Simulation summary

## CsCl-type MgAu
PET-OMAD-S (machine-learned potential) results
remark: without LO-TO splitting
highest optical phonon frequency at Γ: 205 cm-1

## tetragonal HfZrN₂ (space group P4/mmm, no. 123), using the HfZrC₂ cell parameters
MACE-MPA-0 (machine-learned potential) results
remark: without LO-TO splitting
highest optical phonon frequency at Γ: 381 cm-1

## tetragonal InAl₃P₂As₂ (space group P4̄m2, no. 115)
PBEsol results
remark: without LO-TO splitting
highest optical phonon frequency at Γ: 418 cm-1

## Ba2SrCl6 (space group I4/mmm)
r²SCAN+rVV10 results
remark: without LO-TO splitting
highest optical phonon frequency at Γ: 212 cm-1

## trigonal GaBP₂ (space group P3m1, no. 156)
PBE results
remark: without LO-TO splitting
highest optical phonon frequency at Γ: 695 cm-1

## hexagonal MgZnO₂ (space group P6̄m2, no. 187), under uniaxial strain of +2% in the [11̄00] direction
rigid-ion Morse (force field) results
remark: without LO-TO splitting
highest optical phonon frequency at Γ: 633 cm-1

## trigonal ZrWC (space group P3m1, no. 156)
r²SCAN results
remark: without LO-TO splitting
highest optical phonon frequency at Γ: 615 cm-1

## orthorhombic RbHClF (space group Pmn2₁, no. 31)
r²SCAN results
remark: without LO-TO splitting
highest optical phonon frequency at Γ: 2619 cm-1

## trigonal ZnSiN₂ (space group P3m1, no. 156)
PBEsol+U results
remark: without LO-TO splitting
highest optical phonon frequency at Γ: 991 cm-1

## hexagonal Li₃P, under biaxial strain of -1% in the (0001) plane
PBEsol+D3 results
remark: without LO-TO splitting
highest optical phonon frequency at Γ: 520 cm-1

## RhIrAl2 (space group P4/mmm)
MACE-MPA-0 (machine-learned potential) results
remark: without LO-TO splitting
highest optical phonon frequency at Γ: 387 cm-1

## orthorhombic FeS₂, under uniaxial strain of +1.5% in the [001] direction
PBEsol results
remark: without LO-TO splitting
highest optical phonon frequency at Γ: 479 cm-1
observed: unstrained FeS2 (Pnnm): highest zone-centre phonon = 455 cm⁻¹ (Raman scattering)

## cubic Mg₂Si (space group Fm3̄m, no. 225), (001) plane strained biaxially by -2.25%, remaining dimensions unchanged
PBEsol+D3(BJ) results
remark: without LO-TO splitting
highest optical phonon frequency at Γ: 324 cm-1
observed: unstrained Mg2Si (Fm-3m): highest zone-centre phonon = 267 cm⁻¹ (at 300 K)

## cubic Ra₂ScAsO₆ (space group Fm3̄m, no. 225)
r²SCAN results
remark: without LO-TO splitting
highest optical phonon frequency at Γ: 659 cm-1

## Mg3Bi2 (space group P-3m1), on the lattice of Mg3Sb2
r²SCAN results
remark: without LO-TO splitting
highest optical phonon frequency at Γ: 255 cm-1

## cubic Li₃VS₄ (space group P4̄3m, no. 215)
r²SCAN results
remark: without LO-TO splitting
highest optical phonon frequency at Γ: 528 cm-1

## KNa2Sb (space group Fm-3m)
PBEsol results
remark: without LO-TO splitting
highest optical phonon frequency at Γ: 146 cm-1

## cubic TaWMo₂ (space group Fm3̄m, no. 225)
r²SCAN results
remark: without LO-TO splitting
highest optical phonon frequency at Γ: 238 cm-1

## RuCuAl (space group I4mm)
PBEsol results
remark: without LO-TO splitting
highest optical phonon frequency at Γ: 305 cm-1

## rhombohedral Sr₂NH (space group R3̄m, no. 166)
PET-OMAD-S (machine-learned potential) results
remark: without LO-TO splitting
highest optical phonon frequency at Γ: 715 cm-1

## rhombohedral PaReO₆ (space group R3̄, no. 148)
r²SCAN results
remark: without LO-TO splitting
highest optical phonon frequency at Γ: 960 cm-1

## monoclinic CuScO₂ (space group P2/c, no. 13)
r²SCAN results
remark: without LO-TO splitting
highest optical phonon frequency at Γ: 638 cm-1

## cubic YCu (space group Pm3̄m, no. 221)
PET-OMat-S (machine-learned potential) results
remark: without LO-TO splitting
highest optical phonon frequency at Γ: 141 cm-1

## rhombohedral Sb, at 2 gigapascals
PET-OMAD-S (machine-learned potential) results
remark: without LO-TO splitting
highest optical phonon frequency at Γ: 125 cm-1
observed: Sb (A7 (Sb-I), R-3m) at ambient pressure: highest zone-centre phonon = 149.8 cm⁻¹ (300 K, Raman spectroscopy)